Computed values

Cs3TaS2Se2 [Fmm2], -1% biaxial strain in the (001) plane by DD-r2SCANH -> calculated energy gap 4.58 eV
LiTlNpSe3 [Cmcm] by r2SCAN+rVV10 -> calculated energy gap 0.74 eV
Ba2BiNbO6 [C2/m] by DFT (r2SCAN) -> calculated energy gap 2.38 eV [measured: Ba2BiNbO6 (double perovskite, R-3): band gap 2.8 eV (film, 300 K, UV-vis-NIR absorption)]
WTe2 [R3m] by DD-r2SCANH -> calculated energy gap 1.36 eV [measured: WTe2 (1T', 6-layer polytype): band gap 0.06 eV (quantum spin Hall monolayer on bilayer graphene/6H-SiC, scanning tunneling spectroscopy)]
trigonal selenium, -2.25% biaxial strain in (10-10), no Poisson relaxation by r2SCAN+D4 -> calculated energy gap 1.21 eV [measured: unstrained Se (P3121): band gap 1.8 eV (298 K)]
Mg3MoN4 [Pmn21], (010) biaxial strain, ε = +1.5% by MS-B86bl -> calculated energy gap 3.34 eV
Cl6In5K [C2/m] by r2SCAN+rVV10 -> calculated energy gap 1.37 eV
ordered Sr0.5Ca0.5O2 [C2], (001) biaxial strain, ε = +1.5% by PBE0 -> calculated energy gap 5.83 eV
C6H17AsN2O5 [P-1] by hybrid DFT (HSE06) -> calculated energy gap 5.59 eV
BN [F-43m], no spin by hybrid DFT (HSE06) -> calculated energy gap 5.81 eV [measured: BN (zincblende, F-43m): band gap 6.4 eV (300 K)]
K2CoCl4 [P21/c] by hybrid DFT (HSE06) -> calculated energy gap 4.75 eV
KLa2NbO6 [C2/m], (001) biaxial strain, ε = -1% by HSEsol -> calculated energy gap 5.22 eV
Ge2HfRu4Si2Zr2 [Immm] by HSEsol -> calculated energy gap 0.00 eV
Al3(As4O6)(AsO4)3 [P-43n] by DFT (r2SCAN) -> calculated energy gap 4.34 eV
MnN4Sr3 [P1] by hybrid DFT (HSE06) -> calculated energy gap 0.85 eV
perovskite potassium zinc fluoride [Pm-3m] by HSE06+D3 -> calculated energy gap 6.38 eV